Crystal; Space group; Case; Method; Remark; Result; expt.
V2Pt; Fmmm; -; r²SCAN; -; "N_3d(EF) of V in states/(eV·V atom) 1.25; N_5d(EF) of Pt in states/(eV·Pt atom) 0.26"; -
SrAuNpTe3; Cmcm; -; r2SCAN+rVV10; -; magnetization M 0.00 Bohr magnetons per atom; -
Ba2Ag(BO3)2; C2/m; -; HSE06; -; max abs(m) in Ag atomic spheres 0.45 Bohr magnetons; -
Mn3Ni; P4/mmm; -; r²SCAN; -; "μ0M 1.03 T; degree of spin polarisation at the Fermi energy -30 %"; -
Ta2MnRh9; P4/mmm; -; r²SCAN; -; electronic density of states at the Fermi level N(EF) 0.71 per eV per atom; -
Tl3BiTe; P2_1/m; -; r2SCAN+rVV10; -; "Bader volume averaged over Tl sites 31.3 Å³; Bader volume averaged over Bi sites 36.0 Å³; Bader volume averaged over Te sites 39.6 Å³"; -
C6H4PbS2; P2_1/c; -; r2SCAN+rVV10; -; "per-atom electron population of the occupied S(3p) states 4.4; S 3p-band center vs. VBM (occupied states) -2.84 eV"; -
SrTeO3; P21/m; -; diffusion Monte Carlo on cohesion (with LDA's fixed nodes); -; atomisation energy per atom calculated with diffusion QMC 4.45 eV per atom; -
B8 MgTe; -; biaxially strained by +0.5% in the (0001) plane; r2SCAN+D3(BJ)-ATM; -; V/N 26.1 Å³ per atom; unstrained MgTe (P63mc): volume 33.00 Å³/atom (diffraction)
Rh4Zn3Si; I4/mmm; -; r²SCAN; -; "plasma frequency ωp 5.95 eV; root-mean-square Fermi velocity 8.09 ×10⁵ m/s; ρλ 11.9 ×10⁻¹⁶ Ω m²; plasma frequency along the direction where it is lowest 5.72 eV; max. plasma freq. 6.06 eV; best-axis ρλ 11.4 ×10⁻¹⁶ Ω m²"; -
BaB2PbO6; R-3; point defect N_O, 1 in every 24 substituted; GGA-PBEsol; -; "total spin magnetic moment of the cell 1 Bohr magnetons; largest on-site spin moment 0.475 Bohr magnetons"; -
2H-YCuO2; P6_3/mmc; biaxially strained by -1.6% in the (10-10) plane; r²SCAN; without LO-TO splitting; highest phonon wavenumber at q = 0 (without LO–TO splitting) 769 cm-1; -
BeBrCl; Ima2; -; r2SCAN+rVV10 shifted to the HSE06 gap; -; "refractive index n along [100] at λ = 589 nm 1.78; nb(589 nm) 1.73; n (E ∥ c, λ = 589 nm) 1.73"; -
Rb8O3F2; C2/m; -; r2SCAN+rVV10; -; V/N 28.0 Å³ per atom; -
interstitial F at the TiSi(001)/Si(111) interface; -; impurity sheet density 0.49×10¹⁴ cm⁻²; r²SCAN; "another sort of site lies lower; the contact is strongly strained; an idealized interface; this method failed its lab check"; "segregation energy relative to bulk silicon -0.90 eV; impurity segregation energy (interface minus bulk TiSi) -1.07 eV"; -
Ca2MgAu2In3; Cm; -; r²SCAN; metallic, and in good metals electrons carry most of the heat; "bulk modulus divided by modulus of rigidity 1.89; longitudinal wave speed cL 3.74 km/s; transverse wave speed cT 2.08 km/s; mean sound velocity vm 2.32 km/s; Debye temperature 241 K; theoretical minimum κL 0.54 W/mK"; -
Sr3Ga3N5; P-1; absolute temperature 300 K; r²SCAN; -; "lattice contribution to the thermal conductivity parallel to a 3.8 W/mK; lattice thermal conductivity along the b axis 3.4 W/mK; lattice thermal conductivity along [001] 4.0 W/mK"; -
Cd2SiS4; I-42m; -; r2SCAN+rVV10; -; phonon thermal conductivity κph in the direction where it is highest, from the Boltzmann equation with r2SCAN at 300 K 4.80 W/mK; -
La2Si2As2P3H; P2_1; -; HSE06; -; calculated electronic band gap 0.52 eV; -
Cu2Cr3TaS8; Pmna; -; r2SCAN shifted to the HSE06 gap; -; "calculated absorption onset relative to the band gap 0.09 eV; E_onset (direct absorption, α = 10/μm) 1.61 eV; direct-transition absorption coefficient α(589 nm) 28 per μm; η_max of an ideal 0.5 μm thick solar cell (direct transitions only) 22.6 %"; -
WGe2; I4/mmm; -; r²SCAN; -; V/N 15.1 Å³ per atom; -
Rb3In(IO3)6; P-1; -; r²SCAN; -; "electron effective mass along an axis tilted 9 degrees from [111] 0.59 m₀; electron effective mass along an axis tilted 15 degrees from [10−1] 0.80 m₀; electron effective mass along an axis tilted 2 degrees from [1−10] 2.0 m₀"; -
Sr2V0.25Ti0.75O4; I4/mmm; configurationally random alloy; r2SCAN+U; -; formation energy from the elements -3.28 eV per atom; -
tetragonal Nb3Si(100)/tetragonal ZrS(001) interface; -; -; r2SCAN+rVV10; -; "interface separation energy 2.13 J/m2; d_min (film–substrate) 2.46 Å; ΔΦ (Nb3Si relative to ZrS) 0.31 eV"; -